Calculated properties

Within DFT-PBEsol, BeNa2SnS4 (beryllium sodium tin sulfide) (I-4, tetragonal) is found to have a bulk modulus B of 36 GPa.

ordered IrGa0.25Al0.75 (P4/mmm, tetragonal) was studied in DFT-r2SCAN, where its bulk modulus B equals 251 GPa.

Within DFT-r2SCAN, Ba3In2O5Se (P4/mmm) is found to have a bulk modulus B of 81 GPa.

Within DFT-r2SCAN, Sc10As3Se3 (P-62m) is found to have a bulk modulus B of 91 GPa.

BaV2F6 (barium vanadium fluoride) (P-31m, trigonal) was studied in r2SCAN+U, where its bulk modulus B equals 64 GPa.

CsBaCuO2 (cesium barium copper oxide) (Pnma, orthorhombic) was studied in r2SCAN+U, where its bulk modulus B equals 47 GPa.

Within DFT-r2SCAN, Sr3Rh4Sb4 (strontium rhodium antimonide) (Immm, orthorhombic) is found to have a bulk modulus B of 78 GPa.

Within r2SCAN+U, Zn3V9O16 (zinc vanadium oxide) (C2, monoclinic) is found to have a bulk modulus B of 190 GPa.

Within DFT-r2SCAN, Li2Sr8B20O36(B2O5)(OH)2 (P-1, triclinic) is found to have a bulk modulus B of 80 GPa.

the Ba-Pd-Cu compound Ba6PdCu (P-31c, trigonal) was studied in DFT-r2SCAN, where its bulk modulus B equals 12 GPa.

Hf2GaN (hafnium gallium nitride) (R-3m, rhombohedral) was studied in PET-OMat-S (machine-learned potential), where its bulk modulus B equals 151 GPa.

Within DFT-r2SCAN, U3Si (Pm-3m) is found to have a bulk modulus B of 141 GPa. When U3Si (I4/mcm) is measured, the bulk modulus is 101.8 GPa.